First-principles data

At the r2SCAN level, VWMo2Si8 (space group P4/mmm) shows a calculated electronic band gap of 0.00 eV.
According to PBEsol+DMFT, delta-TaNi3 (+2% uniaxial strain along [100]) has a calculated electronic band gap of 0.00 eV.
At the r2SCAN level, Ta4Rh2N (space group Fd-3m) shows a calculated electronic band gap of 0.00 eV.
At the HSE06 level, TlPuSn2Br8 (space group P2/m) shows a calculated electronic band gap of 2.56 eV.
According to QSGW, Cs2Hg3I8 (space group Cm) (on the r2SCAN+rVV10 structure) has a calculated electronic band gap of 3.90 eV.
According to r2SCAN, MoGa2 (space group Cmcm) has a calculated electronic band gap of 0.00 eV.
According to r2SCAN+rVV10, Li2Cu2UTe4 (space group C2/m) has a calculated electronic band gap of 0.00 eV.
According to HSE06, PdSiS3 (space group C2/m) has a calculated electronic band gap of 2.31 eV.
According to HSE06, EuPtSi (space group P213) has a calculated electronic band gap of 0.00 eV.
According to DD-RSH-CAM with spin-orbit coupling, CuPSe2 (space group P21/c) has a calculated electronic band gap of 1.16 eV.
At the HSE06 level, MgZn2O3 (space group P3m1) (+3% biaxial strain in the (0001) plane) shows a calculated electronic band gap of 2.75 eV. As measured, MgZn2O3 (alloy, P63mc) has a band gap of 3.99 eV (film, optical transmission).
At the HSE06+D3 level, Ba4ZnScRuMoO12 (space group Pmmn) shows a calculated electronic band gap of 2.56 eV.
According to GW (G0W0@r2SCAN), ordered AlSb0.25As0.75 (space group P-43m) has a calculated electronic band gap of 1.70 eV.
At the HSE06 level, zircon-type HfSiO4 shows a calculated electronic band gap of 7.24 eV. Experimentally, HfSiO4 (amorphous) has a band gap of 6.0 eV.
At the HSE06 level, CsGdHgS3 (space group Cmcm) shows a calculated electronic band gap of 3.03 eV.
According to HSE06, W3Ru (space group Pm-3n) (on the lattice of Ta3Ru) has a calculated electronic band gap of 0.00 eV.